Laboratory data

RbC3O3 (C2/m, 28 atoms per cell, 223 K, diffraction) | measured | volume of the conventional unit cell 390.6 Å³, or 13.95 Å³ per atom
InH5NOF4 (P-1, 24 atoms per cell, diffraction) | measured | volume of the conventional unit cell 225.3 Å³, or 9.39 Å³ per atom
Tl2TeI6 (P21/c, Z = 2, diffraction) | measured | volume of the conventional unit cell 722.1 Å³, or 40.12 Å³ per atom
UTl2Te2O8 (P21/c, 52 atoms per cell, 193 K, diffraction) | measured | volume of the conventional unit cell 939.5 Å³, or 18.07 Å³ per atom
Cr2CdS4 (spinel, Fd-3m, Z = 8) | measured | volume of the conventional unit cell 1064 Å³, or 19.01 Å³ per atom
LiYS2 (R-3m, hexagonal axes, 12 atoms per cell) | measured | volume of the conventional unit cell 244.2 Å³, or 20.35 Å³ per atom
K3FeC6N6 (P21/c, Z = 2, diffraction) | measured | volume of the conventional unit cell 586.7 Å³, or 18.33 Å³ per atom
AlP3H6O12 (P2/c, Z = 2, 296 K, diffraction) | measured | volume of the conventional unit cell 453.5 Å³, or 10.31 Å³ per atom